Calculated properties

MgRh2Ir (space group Cmmm)
functional: r2SCAN
V/N: 14 Å3/atom

RhAl3 (space group P6_3/mmc)
functional: r2SCAN
V/N: 15 Å3/atom

Zr4Ti5As2 (space group Pbam)
functional: LDA
V/N: 18 Å3/atom

bismuth selenide bromide (BiSeBr) (space group P2_1/m)
functional: HSE06+D3
V/N: 33 Å3/atom

SrGd2PtO5 (space group P4/mbm)
functional: r2SCAN
V/N: 14 Å3/atom

shandite-type Rh3Tl2S2
functional: r²SCAN+rVV10
V/N: 18 Å3/atom

Ti3CrC (space group P2_1/m)
functional: r2SCAN
V/N: 14 Å3/atom

MgPbSe2 (space group P-3m1)
functional: HSE06
V/N: 25 Å3/atom

CaCdSi2N4 (space group I-4)
functional: r2SCAN
V/N: 12 Å3/atom

Rb2Pt3Te4 (space group Fmmm)
functional: r²SCAN+rVV10
V/N: 31 Å3/atom

GeIBr2 (space group C2/m), at 2 GPa
functional: HSE06+D3
V/N: 34 Å3/atom

Na8TiSb4 (space group Fd-3m)
functional: r²SCANh
V/N: 30 Å3/atom

CdCl2-type nickelous chloride (space group R-3m)
functional: r²SCAN+U+rVV10
V/N: 20 Å3/atom
experiment: volume = 20.31 Å³/atom (diffraction)

PdB (space group Cmcm)
functional: r²SCAN+rVV10+SOC
V/N: 10 Å3/atom

CdZn2BiSb (space group P-3m1)
functional: PET-OMAD-S (machine-learned potential)
V/N: 24 Å3/atom

PrPdP (space group P6_3/mmc)
functional: r2SCAN
V/N: 21 Å3/atom

CsTb3Ni2Cu6Si6As2 (space group P-4m2)
functional: r2SCAN
V/N: 17 Å3/atom

LaPtSb (space group P6_3mc)
functional: r2SCAN
V/N: 26 Å3/atom

PbGeSiN4 (space group Imma)
functional: r2SCAN
V/N: 11 Å3/atom

Al0.25V1.75O3 (space group C2/c), random alloy
functional: r²SCAN+U
V/N: 10 Å3/atom

KLiWBr6 (space group P-31c)
functional: r²SCAN+U+rVV10
V/N: 31 Å3/atom

MgScInZn (space group Pmmm)
functional: r2SCAN
V/N: 20 Å3/atom

AgZnF5 (space group P2_1/c)
functional: r2SCAN
V/N: 14 Å3/atom

Rb4GaBr5 (space group I4)
functional: PET-OMat-S (machine-learned potential)
V/N: 41 Å3/atom